Calculated properties

When orthorhombic ordered Sn0.75Si0.25O2 (#65) is calculated with r2SCAN, the me* is 0.26 m₀. When tetragonal copper mercury iodide Cu2HgI4 (#111) is calculated with HSE06+D3, the volume per atom is 31.4 Å³ per atom. When it is measured, the volume is 32.40 Å³/atom (diffraction). When rhombohedral CsPrBi2 intermetallic (#166) is calculated with PBE (remark: 4f moments left out), the net magnetic moment μ is 0.00 μB per atom. When orthorhombic barium cadmium oxide BaCdO2 (#62) is calculated with r2SCAN, the crystal density is 6.91 g/cm³, the ΔE vs. competing phases is -41 meV per atom and the atomisation energy per atom is 4.25 eV per atom. When tetragonal barium sulfide BaS2 (#140) is calculated with r2SCAN+rVV10, the crystal density is 4.09 g/cm³, the ΔE vs. competing phases is 25 meV per atom and the atomisation energy per atom is 4.46 eV per atom. When BaS2 (YbS2 type, C2/c) is measured, the density is 3.84 g/cm³ (single crystal, X-ray density, X-ray diffraction). When tetragonal TiPbO3 (at 5 GPa) is calculated with PET-OMAD-S (machine-learned potential), the volume per atom is 11.9 Å³ per atom. Experiment gives TiPbO3 (P4mm) at ambient pressure a volume of 12.68 Å³/atom (298 K, diffraction). We ran PBE linear response, mean field on Fe3Pt (P4/mbm) (transition: Curie) and found that its mean-field Curie temperature from linear-response theory is 892 K. We ran PET-OMAD-S (machine-learned potential) on B2 ZnY (#221) and found that its polycrystalline shear modulus in the Voigt-Reuss-Hill approximation is 30.30 GPa, its Young's modulus (Voigt–Reuss–Hill average) is 77.68 GPa, its single-crystal elastic constant C11 is 83.12 GPa, its single-crystal elastic constant C12 is 47.38 GPa, its single-crystal elastic constant C44 is 43.16 GPa and its νH is 0.282. When ZnY (Pm-3m) is measured, the C11 is 99.7 GPa (single crystal, single-crystal measurement), the C12 is 46.5 GPa (single crystal, single-crystal measurement) and the C44 is 47.3 GPa (single crystal, single-crystal measurement). When tetragonal SrFI (#129) (cell parameters taken from BaFI) is calculated with PBEsol (remark: doubtful), the orientationally averaged effective hole mass (harmonic average) is 2.312 m₀. We ran HSE06@PBE on rhombohedral sodium niobium oxide NaNbO3 (#160) and found that its calculated smallest direct gap is 5.084 eV. Measurements on NaNbO3 (Pbcm) find a smallest direct gap of 4.45 eV (295 K, spectroscopic ellipsometry). When rhombohedral mercury oxide Hg9O (#166) is calculated with r2SCAN, the crystal density is 12.49 g/cm³, the ΔE vs. competing phases is 56 meV per atom, the atomisation energy per atom is 0.73 eV per atom and the N(EF) is 0.28 per eV per atom. We ran r2SCAN+rVV10 on TlSbSe2 (Amm2) and found that its volume per atom is 28.2 Å³ per atom. In experiments on TlSbSe2 (Cmmm), the volume is 28.21 Å³/atom (diffraction). We ran r2SCAN+U+rVV10 on monoclinic manganese tungsten bromide Mn3W2Br12 (#10) (remark: the magnetic order is undecided) and found that its saturation magnetization is 0.12 T and its magnetic energy difference ΔE = E_other − EFM (lowest-energy other order) is -119.6 meV per magnetic atom. When triclinic AgLiB2O4 (#1) is calculated with r2SCAN+rVV10, the B0 is 66 GPa. We ran AFQMC on cohesion (against r2SCAN) on tetragonal AgCaSeF (#129) and found that its AFQMC correction to the cohesive energy is -0.11 eV per atom. We ran HSE06 on monoclinic Sn2Cs4I7Br5 (#6) and found that its calculated direct gap Eg^dir is 1.26 eV. When Heusler TiFe2Ge is calculated with r2SCAN, the volume per atom is 11.8 Å³ per atom. When hexagonal lanthanum rhodium zinc silicide LaRh3ZnSi (#187) is calculated with r2SCAN, the volume per atom is 16.9 Å³ per atom. When trigonal Y2PBr2 (#164) is calculated with optB86b-vdW, the calculated energy gap is 0.00 eV. When cubic NaYPb intermetallic (#216) is calculated with r2SCAN, the volume per atom is 32.3 Å³ per atom. We ran r2SCAN, of the electrons alone, at long wavelengths on monoclinic HfBr2Cl2 (#13) and found that its double refraction is 0.132 and its refractive index is 1.850. We ran HSE06 on orthorhombic calcium titanium nitride CaTiN2 (#59) and found that its calculated direct gap Eg^dir is 1.80 eV. When AlSb (F-43m) (-1.5% biaxial strain in the (110) plane) is calculated with PET-MAD-S 1.6 (machine-learned potential), the volume per atom is 29.0 Å³ per atom. Measurements on unstrained AlSb (F-43m) find a volume of 28.86 Å³/atom (diffraction). We ran PBE+D3(BJ) on a nanosheet of romarchite (SnO) (layer count 1) and found that its calculated energy gap is 3.04 eV. When SnO (P4/nmm) is measured, the optical gap is 4.2 eV (nanostructure, 1 layer, electron energy-loss onset). We ran PBE on beta-Sn (#141) (under biaxial strain of +2% in the (001) plane, other dimensions fixed) and found that its density of states N(E) averaged over approximately EF ± 0.2 eV is 0.492 states/eV per atom and its average electron speed at the Fermi level is 12.55 10⁵ m/s. When La2O2Te (P-3m1) is calculated with PBE, the volume per atom is 22.8 Å³ per atom. Experiment gives La2O2Te (I4/mmm) a volume of 22.13 Å³/atom (diffraction). When cubic thallium tantalum telluride Tl3TaTe4 (#217) is calculated with HSE06, the calculated direct gap Eg^dir is 2.16 eV. We ran PBEsol on Ga2AlP3 (I-4m2) and found that its wavenumber of the lowest-lying optical phonon at the Brillouin zone centre (negative if imaginary) is 95.59 cm^-1, its isotropic average of the lattice thermal conductivity tensor at 300 K is 44.76 W/mK, its 300 K lattice thermal conductivity (LTC) transverse to the c axis is 48.06 W/mK and its lattice thermal conductivity (κxx + κyy + κzz)/3 at 300 K with one isotope per element is 45.96 W/mK. We ran r2SCAN on trigonal MgSiF6 (#149) and found that its volume per atom is 10.6 Å³ per atom. When orthorhombic strontium iron oxide Sr2FeO3 (#71) is calculated with r2SCAN+U+rVV10, the maximum atomic magnetic moment μ_max is 3.36 μ_B, the saturation magnetization is 0.00 T and the magnetic energy difference ΔE = E_other − EFM (lowest-energy other order) is -82 meV per magnetic atom. In the lab, Sr2FeO3 (phase not stated) shows an ordered moment of 3.1 μB (for Fe). We ran PBEsol on hexagonal Tl (#194) and found that its B0 is 37 GPa. In the lab, it shows a bulk modulus of 35.9 GPa (hcp). We ran PET-MAD-S 1.6+D3(BJ) (machine-learned potential) on a sheet of ZrSnS4 (P2/m) (1 layer) and found that its cleaving energy is 0.32 J/m².